Calculated properties

Formula; Symmetry; System; Functional; Remark; Result; measured
Al6CuRh5; Immm; -; r2SCAN meta-GGA; -; average volume per atom 13.2 Å^3/atom; -
F2HMn2O3P; Pnma; at 600 K; r2SCAN+U; -; "phonon thermal conductivity 2.0 W/(m·K); lattice thermal conductivity κ_l in the absence of isotopic disorder 2.0 W/(m·K); κ_ph with boundary scattering for 100 nm grains 1.8 W/(m·K); phonon thermal diffusivity 0.66 mm²/s; volumetric heat capacity at constant volume 3.00 MJ/(m³ K); mode-heat-capacity-weighted average anharmonic linewidth as a percentage of frequency 5.9"; -
Cd2HgO3; R-3m; -; G0W0 with spin-orbit coupling; -; computed E_gap 1.32 eV; -
BaS4SiZn; Fdd2; -; r2SCAN+rVV10; -; "hydrostatic pressure coefficient of the energy gap 7.0 meV/GPa; computed volume deformation potential of the band gap a_V -0.29 eV; computed direct-gap volume deformation potential a_V -0.02 eV; K 41.6 GPa"; -
PtS6Br2; P-1; -; r2SCAN+rVV10 shifted to the HSE06 gap; -; "long-wavelength refractive index 2.49; electronic part of the relative permittivity (ε_el) 6.18; n at 589 nm 2.67; long-wavelength Δn 0.526; birefringence at 589 nm 0.598; E_onset (direct absorption, α = 1/μm) 2.72 eV"; -
As2MgZn2; P-3m1; -; r2SCAN meta-GGA; -; "size of the Zn NMR quadrupolar coupling C_Q 1.69 MHz; Zn NQR frequency ν_NQR (highest line) 0.508 MHz; electric field gradient (EFG) V_zz at arsenic nuclei 2.15 ×10²¹ V/m²; EFG asymmetry parameter η at the As site 0.00; size of the As NMR quadrupolar coupling C_Q 16.1 MHz; As NQR frequency ν_NQR (highest line) 8.07 MHz"; -
HgS4Tl2; I-42d; -; HSE06 hybrid DFT; -; computed E_gap 1.05 eV; -
Al3IrSiSnY3; P-6; -; r2SCAN meta-GGA; -; "mean atoms-in-molecules (AIM) charge on Y 1.59 e; mean atoms-in-molecules (AIM) charge on Ir -4.19 e; mean atoms-in-molecules (AIM) charge on Al 1.29 e; mean atoms-in-molecules (AIM) charge on Sn -2.13 e; mean atoms-in-molecules (AIM) charge on Si -2.33 e"; -
InxGa1−xP (x = 0.6875)/InP heterostructure grown on InP(110); -; -; HSE06 with spin–orbit coupling; -; "band offset CBM(InP) − CBM(In0.6875Ga0.3125P) 0.047 eV; band offset VBM(In0.6875Ga0.3125P) − VBM(InP) 0.108 eV; computed band gap of In0.6875Ga0.3125P 1.230 eV; computed band gap of InP 1.384 eV"; -
AcCuLaO4; I4mm; -; r2SCAN+U; -; "energy above the hull (EAH) 17 meV atom⁻¹; density 8.32 g/cm^3; formation energy per atom including spin-orbit coupling -2.906 eV atom⁻¹"; -
Sc3RhGaAl2Sn2; Amm2; -; r2SCAN+rVV10; -; average volume per atom 19.2 Å^3/atom; -
potassium germanium chloride; P-1; neutral chlorine vacancy (4-fold site), 30-atom cell, from the pure elements; DFT-LDA; doubtful: it includes the strain energy of another functional's geometry; defect formation energy 2.99 eV; -
diamond cubic silicon; -; complex of a selenium substitutional and a zinc substitutional; HSE06 hybrid DFT; -; "charge-state transition level (+/0) referenced to the VBM 0.04 eV; charge-state transition level (+/0) under the CBM 1.10 eV"; -
Cs2MgS3; P-1; -; DFT (PBEsol); -; ΔE_f -1.12 eV atom⁻¹; -
As3Ca3Rh2; Cmcm; -; r2SCAN meta-GGA; -; "Rh 4d electron count per atom (filled states) 8.5; DOS-weighted average of E − E_F over occupied Rh 4d states -2.49 eV; As 4s electron count per atom (filled states) 1.7; DOS-weighted average of E − E_F over occupied As 4s states -11.33 eV; As 4p electron count per atom (filled states) 4.1; DOS-weighted average of E − E_F over occupied As 4p states -3.40 eV"; -
Ca2FInO3; P4/nmm; -; r2SCAN meta-GGA; -; "density of states effective mass for electrons 0.42 m0; 300 K effective density of conduction-band states N_C 6.8e+18 per cm³; energy separation to the next conduction band 0.69 eV; hole effective mass 0.85 m0; valence band DOS mass 2.5 m0; effective density of states at the valence band edge at room temperature 9.8e+19 per cm³"; -
La4N2Se2Te; C2/m; -; r2SCAN and r2SCAN+rVV10; -; ε_s 17.5; -
In5P3S3; Cm; -; HSE06 hybrid DFT; -; computed E_gap 1.81 eV; -
iodine pentoxide; P2_1/c; -; r2SCAN meta-GGA; -; "electronic part of the relative permittivity (ε_el) 4.63; ε_ionic 25.6; optical index n 2.15; optical anisotropy Δn 0.392; normal-incidence reflectance below the band gap 0.133; electronic polarizability volume 14.4 Å³ per formula unit"; -
V3Si/c-BN(110) stack; -; -; r2SCAN meta-GGA; -; interface energy E_int 3.35 J/m2; -
Fm-3m Na2S(111) on I41/a SrAu2O4(100), fit 2; -; -; r2SCAN+rVV10; -; "ideal work of separation (W_sep) 0.954 J/m2; smallest cross-interface atomic separation 2.12 Å; interface dipole -2.05 eV"; -
AgBr5K6; C2/m; -; r2SCAN+rVV10; -; "K 3p electron count per atom (filled states) 6.0; centre of gravity of the occupied K 3p states with respect to the top of the valence band -13.57 eV; Ag 4d electron count per atom (filled states) 10; centre of gravity of the occupied Ag 4d states with respect to the top of the valence band -2.67 eV; Br 4p electron count per atom (filled states) 5.8; centre of gravity of the occupied Br 4p states with respect to the top of the valence band -2.62 eV"; -
Ba2O11V3Y; P2_1/c; -; r2SCAN meta-GGA; -; "O 2p electron count per atom (filled states) 4.9; centre of gravity of the occupied O 2p states with respect to the top of the valence band -1.78 eV"; -
Nb2TaVGe2; Immm; -; AM05; -; electronic DOS in a window of about ±0.2 eV centered on the Fermi energy 0.645 states/eV per atom; -
tin dioxide; Ama2; -; DFT (PBEsol); -; electron band mass 0.50 m0; SnO2 (P42/mnm): electron mass = 0.3 m_e (density-of-states)
I4/mcm SrS2(112) on Pnma LaYO3(100); -; -; r2SCAN+rVV10 with HSE06 band edges; -; "band offset VBM(SrS2) − VBM(LaYO3) 1.84 eV; band offset CBM(SrS2) − CBM(LaYO3) -2.14 eV"; -
rock-salt sodium chloride; Fm-3m; +0.75% biaxial strain in the (110) plane; GW (G0W0@PBE); -; computed E_g^dir 7.977 eV; unstrained NaCl (Fm-3m): band gap = 8.75 eV (at an uncertain temperature)
NbTi2Mo5; I4/mmm; on the lattice of NbW2Mo5; WC; -; electronic DOS in a window of about ±0.2 eV centered on the Fermi energy 1.070 states/eV per atom; -
Cr3Ni2Rh3; Immm; -; r2SCAN meta-GGA; -; "electric field gradient (EFG) V_zz at nickel nuclei -0.47 ×10²¹ V/m²; EFG asymmetry parameter η at the Ni site 0.56; size of the Ni NMR quadrupolar coupling C_Q 1.84 MHz; Ni NQR frequency ν_NQR (highest line) 0.966 MHz"; -
Mo4NbW; Cmmm; -; r2SCAN meta-GGA; -; "Nb 4d PDOS at E_F (states/eV/Nb atom) 0.42; W 5d PDOS at E_F (states/eV/W atom) 0.37; Mo 4d PDOS at E_F (states/eV/Mo atom) 0.39"; -
CaMg2O6W; R3; -; r2SCAN meta-GGA; -; "electric field gradient (EFG) V_zz at calcium nuclei 2.98 ×10²¹ V/m²; EFG asymmetry parameter η at the Ca site 0.00; size of the Ca NMR quadrupolar coupling C_Q 2.94 MHz; Ca NQR frequency ν_NQR (highest line) 0.630 MHz; electric field gradient (EFG) V_zz at tungsten nuclei 5.53 ×10²¹ V/m²; EFG asymmetry parameter η at the W site 0.00"; -
Ag3CuSe2; Ibam; -; r2SCAN shifted to the HSE06 gap; -; "computed onset–gap separation (E_onset − E_gap) 0.65 eV; E_onset (direct absorption, α = 10/μm) 1.99 eV; direct absorption coefficient at 589 nm 14 per μm; photovoltaic efficiency limit of a 0.5 μm film from direct optical transitions 16.0 %"; -